DFT results

| Compound | Symmetry | System | Functional | Remark | Result | observed |
|---|---|---|---|---|---|---|
| (11-20)-oriented Cd3Mg2SSe4 surface | R3m, no. 160 | thickness t = 8.4 Å | TASK | - | surface electron affinity 2.97 eV | - |
| Ni2Co3Si5 | C2/m, no. 12 | - | r²SCAN | - | mean bond length between the Ni site and its 12 nearest neighbours 2.515 angstrom | - |
| CuTa4Si | I422, no. 97 | - | r²SCAN | - | incompressibility 224 GPa | - |
| Ba3CdTi2O8 | P-3m1 | - | r²SCAN | - | main component Vzz of the EFG tensor at Cd -5.68 ×10²¹ V/m²; asymmetry parameter η of the Cd EFG tensor 0.00; main component Vzz of the EFG tensor at Ti -4.42 ×10²¹ V/m²; asymmetry parameter η of the Ti EFG tensor 0.00; Ti quadrupolar coupling constant CQ (absolute value) 26.4 MHz; position of the highest-frequency peak in the titanium NQR spectrum 5.66 MHz | - |
| Ta1.5V1.5B2 | P4/mbm | random alloy | r²SCAN | - | volume per atom 11.3 Å³ per atom | - |
| FeSmB4 | Pbam, no. 55 | - | r²SCAN | - | DOS at the Fermi level 0.21 per eV per atom | - |
| orthorhombic Na2PtO2 (001) deposited on rhombohedral RbPrSe2 (0001), coincidence cell 3 | - | - | r2SCAN+rVV10 | - | interfacial work of separation 0.554 J m-2; shortest nearest-neighbor distance across the interface 2.58 angstrom; dipole potential step across the interface 1.65 eV | - |
| IrSn2 | Cmce | - | r²SCAN | - | L* (CIELAB colour) 70; a* coordinate in CIELAB color space 1; CIE b* -5; chroma (C*ab) 5 | - |
| AlScCa2S5 | Cmc2_1, no. 36 | at a temperature of 300 K | r²SCAN | - | percentage ratio of third-order to harmonic forces under classical thermal sampling 19; percent 4-phonon contribution to τ⁻¹ of heat-carrying phonons 13; off-diagonal contribution to lattice thermal conductivity in percent 14 | - |
| Zn2InSb2 | I4/mmm | +1.2% biaxial strain in the (110) plane | HSE06 | - | volume per atom 25.8 Å³ per atom | - |
| TiPtGe2 | Pmc21 | -1.5% uniaxial strain along [010] | PBEsol | - | unit-cell edge length a 3.391 angstrom; cell length b 6.337 angstrom; lattice parameter c 6.067 angstrom; ρ_calc 9.889 g/cm^3; nearest-neighbor distance averaged over all atoms 2.547 angstrom; shortest center-to-vertex distance in the Ge coordination polyhedron 2.512 angstrom | - |
| ScNiTiSi2 | C2/m | - | MS-B86bl | - | density of states within about 0.2 eV of the Fermi energy 0.513 states/eV per atom | - |
| TiFrPo2 | C2/c, no. 15 | - | r2SCAN+rVV10 | - | effective electron mass in the c direction 0.54 mₑ | - |
| cubic ZnS (100) on tetragonal ZnSiAs2 (100), coincidence cell 3 | - | - | r2SCAN+rVV10 | not checked against measurements | Ev(film) - Ev(substrate) -0.87 eV; Ec(film) - Ec(substrate) 0.51 eV | - |
| HgCuAgGeS4 | I-4, no. 82 | vanadium-on-copper substitution | HSE06 | further charges may be stable | (+2/+1) defect level above the top of the valence band 0.64 eV; (+2/+1) defect level below the bottom of the conduction band 0.40 eV | - |
| Be2ZnTe3 | Cc, no. 9 | - | r²SCAN | - | ρ_calc 5.27 g/cm^3; energy relative to competing phases 10 meV/atom; cohesive energy (E_coh) 3.14 eV per atom | - |
| C30H32N2O2S2Si2 | P-1 | - | r2SCAN+rVV10 | - | energy above hull (E_hull) 285 meV/atom; cohesive energy (E_coh) 4.87 eV per atom; ρ_calc 1.31 g/cm^3 | - |
| body-centered tetragonal In (001) deposited on tetragonal HfSiS (001) | - | - | r2SCAN+rVV10 | - | interfacial work of separation 0.45 J m-2; shortest nearest-neighbor distance across the interface 2.95 angstrom; contact potential difference -0.70 eV | - |
| Mg3GeTe4 | R-3m, no. 166 | - | HSE06 | - | computed electronic band gap 1.13 eV | - |
| Ho3Pd2Ga9 | Immm | - | r²SCAN | - | shear modulus of elasticity 52.5 GPa; Young's modulus 134 GPa; Poisson's ratio 0.28; ρ_calc 8.94 g/cm^3; K 99.4 GPa | - |
| HgCdO2 | R-3m | Cd vacancy | HSE06 | further charges may be stable | (0/−2) defect level above the top of the valence band 0.90 eV; (0/−2) defect level below the bottom of the conduction band 1.02 eV | - |
| 2H-tin disulfide | - | at the r2SCAN+rVV10 geometry | G₀W₀@PBE | - | computed electronic band gap 2.38 eV | band gap 2.1 eV (n-type) |
| lithium oxide | Fm-3m, no. 225 | - | revPBE | - | volume per atom 8.6 Å³ per atom | volume 8.18 Å³/atom (diffraction) |
| AlAuPr | Pnma, no. 62 | - | r²SCAN | - | Drude plasma energy ħΩ_p 3.07 eV; root mean square (RMS) electron velocity on the Fermi surface 3.24 ×10⁵ m/s; ρ·λ 18.3 ×10⁻¹⁶ Ω m²; smallest principal plasma frequency 2.62 eV; largest intraband plasma frequency 3.55 eV; ρλ product along the best axis 13.6 ×10⁻¹⁶ Ω m² | - |
| PtRb2F4 | P4/mmm, no. 123 | - | HSE06 | - | computed lowest direct bandgap 4.12 eV; computed band gap with SOC 3.92 eV; computed smallest direct gap including spin–orbit coupling (SOC) 3.99 eV | - |
| FeCr2V | F-43m, no. 216 | - | r²SCAN | - | orbital-resolved DOS at EF for V 3d (eV⁻¹ per V atom) 0.44; orbital-resolved DOS at EF for Cr 3d (eV⁻¹ per Cr atom) 0.36; orbital-resolved DOS at EF for Fe 3d (eV⁻¹ per Fe atom) 0.27 | - |
| Co3Fe7 | P3m1, no. 156 | - | MEAM (force field) | - | lowest zone-centre optic mode frequency (negative when imaginary) 37.29 cm⁻¹ | - |
| Ag4KCsRb2Te4 | C2/m, no. 12 | - | PET-OMat-S (machine-learned potential) | - | volume per atom 36.2 Å³ per atom | - |
| PtFe8Nb3 | R3m, no. 160 | - | r²SCAN | - | μ0M 1.24 T; spin polarization ratio at the Fermi level -2 % | - |
| TaMnTe5 | Cmcm, no. 63 | - | r2SCAN+rVV10 | - | Ta quadrupolar coupling constant CQ (absolute value) 222 MHz; position of the highest-frequency peak in the tantalum NQR spectrum 46.9 MHz | - |
| WCrBa2O6 | I4/mmm, no. 139 | at a temperature of 600 K | r2SCAN+U | - | median mean free path of heat-carrying phonons 7.6 nm; median vg of heat-carrying phonons 2.8 km/s; median τph (heat carriers) 3.0 ps | - |
| In2Au6Sb | P-3m1, no. 164 | - | r²SCAN | - | Sb 5s orbital occupancy per atom 1.8; Sb 5s-band center vs. EF (occupied states) -9.48 eV; Sb 5p orbital occupancy per atom 3.3; Sb 5p-band center vs. EF (occupied states) -4.17 eV | - |